Formula, Space group, System, Functional, Remark, Result, lab value
ordered CdSe0.25S0.75, "Pmn21, No. 31", "antisite Se on the Cd sublattice, site 4b at 0.24 0.66 0.98", r²SCAN+rVV10 with HSE06 band edges, further charges may be stable, PL band width W(300 K) for electron capture by the +1 state 0.40 eV, -
Cs3CeEr2S6, "C2/m, No. 12", -, r²SCAN+rVV10 shifted to the HSE06 gap, 4f levels left out, photon energy hν at the 1 per micron onset of direct absorption 5.15 eV; calculated optical absorption onset relative to Eg 2.36 eV; photon energy hν at the 10 per micron onset of direct absorption 5.26 eV; α at 589 nm (direct transitions only) 0.00 per μm; η_max of an ideal 0.5 μm thick solar cell (direct transitions only) 2.8 %, -
Sb2AsS2, "C2/m, No. 12", "P atom occupying a S lattice site, site 4i at 0.2 0 0.74, in the growth that favours it most", r²SCAN+rVV10 with HSE06 band edges, -, formation energy ΔEf with the Fermi level at the center of the bandgap 0.34 eV, -
W2CrRh9, "P4/mmm, No. 123", -, r2SCAN meta-GGA, "metallic, and in good metals electrons carry most of the heat", Pugh's ratio B/G 1.67; longitudinal sound velocity 6.06 km s⁻¹; vt 3.50 km s⁻¹; average elastic wave velocity vm 3.88 km s⁻¹; θD 480 K; minimum lattice thermal conductivity 1.3 W m-1 K-1, -
Rh5CuAl4, P4/mmm, -, r2SCAN meta-GGA, -, real permittivity ε′ at 633 nm -2.2; imaginary dielectric function ε2(633 nm) 18, -
Bi2Al4O9, "Pbam, No. 55", -, Boltzmann equation in r²SCAN, -, "relative coherence contribution to the lattice thermal conductivity at 300 K (BTE, r2SCAN) 5.66 %; max-to-min anisotropy ratio of the phonon thermal conductivity at 300 K from r²SCAN BTE calculations 1.23; lowest directional κL at 300 K (r2SCAN, phonon BTE) 7.72 W m-1 K-1; average frequency-normalised phonon linewidth at 300 K (Boltzmann transport, r2SCAN) 1.19 %; average κL (r2SCAN, 300 K) 8.77 W m-1 K-1", -
Na2SrI2Br2, "C2/m, No. 12", -, r²SCAN+rVV10, -, occupation n_5p per I atom 5.7; occupied I 5p band center relative to the valence band maximum -1.03 eV; occupation n_4p per Br atom 5.8; occupied Br 4p band center relative to the valence band maximum -2.39 eV, -
TiTaO4, Pmma, -, r²SCAN+U, -, mean atomic volume 12.6 Å^3/atom, -
Ca2Ag5F12, "P-1, No. 2", -, r2SCAN meta-GGA, -, modulus of rigidity (G) 12.6 GPa; Young's modulus of elasticity 34.2 GPa; Poisson's ratio (μ) 0.36; crystal density 5.21 g/cm^3; bulk modulus 30.2 GPa; A^U 4.9, -
HfTa2Fe9, "R-3m, No. 166", -, r2SCAN meta-GGA, -, calculated band gap 0.00 eV, -
EuMnSbF, "Pmmn, No. 59", at 1.5 GPa, DFT (PBEsol), -, softest optical mode frequency at q = 0 (negative if unstable) 59.39 cm⁻¹, -
PbBiVO5, P-1, -, r2SCAN meta-GGA, -, electron effective mass for density of states calculations 9.9 mₑ; CB effective density of states at 300 K 7.8e+20 cm^-3; energy difference between the first and second conduction bands 0.07 eV; hole effective mass mp* 2.3 mₑ; DOS effective mass m*_DOS (holes) 2.3 mₑ; valence band effective density of states Nv at 300 K 9e+19 cm^-3, -
NaLi3ZnTeO6, "C2, No. 5", -, r2SCAN meta-GGA, -, heat of formation -1.82 eV atom⁻¹, -
Sc2Pd2Au, "P4/mbm, No. 127", -, r2SCAN meta-GGA, -, "intraband plasma frequency 3.99 eV; r.m.s. Fermi speed 3.91 ×10⁵ m/s; bulk resistivity × electron mean free path 14.2 ×10⁻¹⁶ Ω m²; ωp,min 3.94 eV; highest plasma frequency ωp in any direction 4.09 eV; ρλ product along the best axis 13.9 ×10⁻¹⁶ Ω m²", -
Ti2Ni9In, P4/mmm, -, r2SCAN meta-GGA, -, optical absorption per unit volume of a small spherical particle in water between 400 and 700 nm 10 μm²/μm³; optical absorption per unit volume of a small spherical particle in water between 700 and 1350 nm 2.2 μm²/μm³, -
Ba2TeS, P63/mmc, -, r²SCAN+rVV10, -, Ba RMS displacement per axis at 298 K 0.109 angstrom; Te RMS displacement per axis at 298 K 0.110 angstrom; S RMS displacement per axis at 298 K 0.112 angstrom, -
ordered Ba0.25Sr0.5Ca0.25, "Fm-3m, No. 225", "(111) surface plane, terminated by half a layer of Ba over Sr", r2SCAN meta-GGA, -, isotropic surface stress f (tensile positive) 0.3 N/m, -
MgLiCuSiSTe3, P1, -, DFT (PBEsol), -, mean atomic volume 25.7 Å^3/atom, -
C9H11ClFNPd, P-1, -, r²SCAN + spin-orbit coupling, -, r2SCAN gap with SOC 2.97 eV, -
Ni2RhCu, P4/mmm, -, r2SCAN meta-GGA, -, occupation n_3d per Ni atom 8.8; Ni 3d-band center vs. EF (occupied states) -2.00 eV; occupation n_4d per Rh atom 8.3; Rh 4d-band center vs. EF (occupied states) -3.22 eV; occupation n_3d per Cu atom 9.8; Cu 3d-band center vs. EF (occupied states) -2.88 eV, -
Ba2NiTe4O10Cl2, "P-1, No. 2", -, r²SCAN+U, -, electric field gradient Vzz at Ba -4.62 ×10²¹ V/m²; asymmetry parameter η of the Ba EFG tensor 0.77; Ba quadrupolar coupling constant CQ (absolute value) 26.3 MHz; highest Ba NQR frequency 14.4 MHz; electric field gradient Vzz at Ni 6.17 ×10²¹ V/m²; asymmetry parameter η of the Ni EFG tensor 0.50, -
Cu2CdGeSeS3, "Cm, No. 8", Cu vacancy defect, r²SCAN with HSE06 band edges, -, (-/0) charge transition level above the VBM 0.07 eV; (-/0) charge transition level below the CBM 1.34 eV, -
MnCo3, "P-6m2, No. 187", on the lattice of WCo3, OFR2, -, magnetic moment 2.11 Bohr magnetons per atom, "unstrained Co0.75Mn0.25 (alloy, Fm-3m): saturation moment per atom 0.5 μB (magnetisation)"
Ba2Pd(OH)6, "P21/c, No. 14", -, HSE06 hybrid DFT, -, calculated band gap 4.23 eV, -